Calculations on a Br-for-O substitution (3-fold site) in Pb<sub>3</sub>O<sub>4</sub> (Pbam) (1 of 16 replaced) with r2SCAN yield a unit-cell edge length a of 7.640 angstrom, a unit cell dimension b of 10.27 angstrom, a c of 3.508 angstrom, a mean dopant-site bond length (CN = 3) of 3.000 angstrom and a volume change per atom of 14.37 %. With r2SCAN, we obtain for PtRhNiAl<sub>3</sub> (I4/mmm) a unit-cell edge length a of 4.094 angstrom, a c of 18.76 angstrom, a ρ<sub>calc</sub> of 9.242 g/cm^3 and a mean NN distance of 2.548 angstrom. Calculations on AlNbO<sub>4</sub> (P2/c) (-1% (100) biaxial strain) with r2SCAN yield a unit-cell edge length a of 4.584 angstrom, a unit cell dimension b of 5.395 angstrom, a c of 4.818 angstrom, a ρ<sub>calc</sub> of 5.129 g/cm^3, a mean NN distance of 1.884 angstrom and a minimum first-shell coordination distance d<sub>min</sub> of O of 1.872 angstrom. With HSEsol, we obtain for NaB15 (Imma) a unit-cell edge length a of 5.809 angstrom, a unit cell dimension b of 10.223 angstrom and a c of 8.355 angstrom. Measurements on it find a = 5.847, b = 10.298, c = 8.415 Å (diffraction, on the paper's own axes). Calculations on monoclinic KClO<sub>3</sub> (P2<sub>1</sub>/m) with revTPSS yield a unit-cell edge length a of 4.752 angstrom, a unit cell dimension b of 5.699 angstrom, a c of 7.342 angstrom and a unit cell parameter beta of 110.17 deg. As measured, it has a = 4.657, b = 5.591, c = 7.099 Å (single crystal, single-crystal X-ray diffraction, on the paper's own axes). With r2SCAN, we obtain for InGa<sub>6</sub>N<sub>4</sub>As<sub>3</sub> (R3m) (-1% (0001) biaxial strain) a unit-cell edge length a of 3.546 angstrom, a c of 62.77 angstrom, a ρ<sub>calc</sub> of 5.931 g/cm^3, a mean NN distance of 2.064 angstrom, a minimum first-shell coordination distance d<sub>min</sub> of As of 2.323 angstrom and a distance from arsenic to the furthest atom in its first coordination sphere of 2.624 angstrom. Calculations on La<sub>3</sub>Ir<sub>3</sub>Ga<sub>2</sub> (Cmcm) with r2SCAN yield a unit-cell edge length a of 4.153 angstrom, a unit cell dimension b of 11.99 angstrom, a c of 14.32 angstrom, a ρ<sub>calc</sub> of 10.56 g/cm^3, a mean NN distance of 2.727 angstrom and a shortest nearest-neighbor distance of 2.554 angstrom. Calculations on Xe (Im-3m) (at 4.5 GPa) with HSE06+D3 yield a unit-cell edge length a of 4.398 angstrom, a ρ<sub>calc</sub> of 5.124 g/cm^3, a mean NN distance of 3.809 angstrom, a minimum first-shell coordination distance d<sub>min</sub> of Xe of 3.809 angstrom, a distance from xenon to the furthest atom in its first coordination sphere of 3.809 angstrom and a ΔV/V<sub>0</sub> of -41.59 %. When Xe (solid, Fm-3m) at ambient pressure is measured, the density is 3.78 g/cm³ (solid, cryogenic). With r2SCAN, we obtain for Nb2PtAl3 (Cmmm) (+2% biaxial strain in the (001) plane) a unit-cell edge length a of 3.708 angstrom, a unit cell dimension b of 12.51 angstrom, a c of 4.173 angstrom, a ρ<sub>calc</sub> of 7.923 g/cm^3, a mean NN distance of 2.758 angstrom and a minimum first-shell coordination distance d<sub>min</sub> of Pt of 2.729 angstrom. With r2SCAN, we obtain for GaAl<sub>3</sub>SbAs<sub>3</sub> (R3m) (uniaxial strain ∥ [1-100]: -1.2%) a unit-cell edge length a of 4.064 angstrom, a c of 40.25 angstrom, a ρ<sub>calc</sub> of 4.270 g/cm^3, a mean NN distance of 2.475 angstrom, a minimum first-shell coordination distance d<sub>min</sub> of As of 2.450 angstrom and a distance from arsenic to the furthest atom in its first coordination sphere of 2.488 angstrom. With r2SCAN+D3(BJ), we obtain for AuAgBr<sub>5</sub> (C2/m) (-1.6% (100) biaxial strain) a unit-cell edge length a of 12.08 angstrom, a unit cell dimension b of 5.063 angstrom, a c of 7.656 angstrom, a ρ<sub>calc</sub> of 5.355 g/cm^3, a mean NN distance of 2.468 angstrom and a minimum first-shell coordination distance d<sub>min</sub> of Au of 2.438 angstrom. With r2SCAN, we obtain for HfTi<sub>2</sub>C<sub>2</sub> (P3m1) a unit-cell edge length a of 3.147 angstrom, a c of 15.54 angstrom, a ρ<sub>calc</sub> of 7.428 g/cm^3, a mean NN distance of 2.141 angstrom, a minimum first-shell coordination distance d<sub>min</sub> of Hf of 2.180 angstrom and a distance from hafnium to the furthest atom in its first coordination sphere of 2.314 angstrom. With HSE06, we obtain for ScInAl2O6 (P-3m1) a unit-cell edge length a of 3.235 angstrom, a c of 11.66 angstrom, a ρ<sub>calc</sub> of 4.867 g/cm^3 and a mean NN distance of 1.921 angstrom. Calculations on LuCu6Se8 (Fm-3m) with PBEsol yield a unit-cell edge length a of 11.51 angstrom, a ρ<sub>calc</sub> of 5.174 g/cm^3 and a mean NN distance of 2.430 angstrom. With r2SCAN, we obtain for Pd<sub>5</sub>Cd (P2/m) a unit-cell edge length a of 3.877 angstrom, a unit cell dimension b of 3.988 angstrom, a c of 6.326 angstrom, a ρ<sub>calc</sub> of 11.49 g/cm^3, a mean NN distance of 2.767 angstrom and a mean interatomic distance between cadmium and its 12 nearest neighbouring atoms of 2.810 angstrom. Calculations on RuGe2 (C2/m) (at 15 GPa) with r2SCAN yield a unit-cell edge length a of 8.819 angstrom, a unit cell dimension b of 2.989 angstrom, a c of 7.485 angstrom, a ρ<sub>calc</sub> of 9.484 g/cm^3, a mean NN distance of 2.430 angstrom and a minimum first-shell coordination distance d<sub>min</sub> of Ru of 2.444 angstrom. With HSE06+D3, we obtain for olivine-type LiMgPO<sub>4</sub> a unit-cell edge length a of 10.012 angstrom, a unit cell dimension b of 5.828 angstrom and a c of 4.630 angstrom. Experiment gives it a = 10.147, b = 5.909, c = 4.692 Å (diffraction, on the paper's own axes). With r2SCAN, we obtain for CdHgSeTe (P3m1) a unit-cell edge length a of 4.504 angstrom and a c of 22.01 angstrom. With r2SCAN, we obtain for a Sn-for-Sb substitution in Ga<sub>4</sub>GeSb<sub>2</sub>Te (I-42m) (1 of 10 replaced) a unit-cell edge length a of 6.049 angstrom, a c of 12.09 angstrom, a mean dopant-site bond length (CN = 4) of 2.605 angstrom and a volume change per atom of -0.061 %. Calculations on PtPdGeSi (Pm) with r2SCAN yield a unit-cell edge length a of 5.724 angstrom, a unit cell dimension b of 3.572 angstrom, a c of 6.114 angstrom, a ρ<sub>calc</sub> of 10.69 g/cm^3, a mean NN distance of 2.461 angstrom and a cell angle beta (conventional cell) of 90.02 deg. Calculations on orthorhombic LuFeO<sub>3</sub> (Pnma) with AM05 yield a unit-cell edge length a of 5.565 angstrom, a unit cell dimension b of 7.501 angstrom and a c of 5.148 angstrom. When it is measured, a = 5.547, b = 7.565, c = 5.213 Å (diffraction, on the paper's own axes). Calculations on tetragonal TlS (I4/mcm) with RPBE yield a unit-cell edge length a of 8.294 angstrom and a c of 7.101 angstrom. Experiment gives it a = 7.77, c = 6.79 Å (TlSe type, normal conditions). Calculations on LiSi<sub>2</sub>As<sub>3</sub> (Imm2) with r2SCAN yield a unit-cell edge length a of 3.832 angstrom, a unit cell dimension b of 11.73 angstrom, a c of 5.745 angstrom, a ρ<sub>calc</sub> of 3.704 g/cm^3, a mean NN distance of 2.350 angstrom and a mean interatomic distance between silicon and its 4 nearest neighbouring atoms of 2.372 angstrom. Calculations on an Y-for-Zr substitution in ZrMoAl<sub>6</sub> (P4/mmm) (1 of 4 replaced) with r2SCAN yield a unit-cell edge length a of 3.873 angstrom, a c of 8.669 angstrom, a mean dopant-site bond length (CN = 12) of 2.916 angstrom and a volume change per atom of 1.503 %.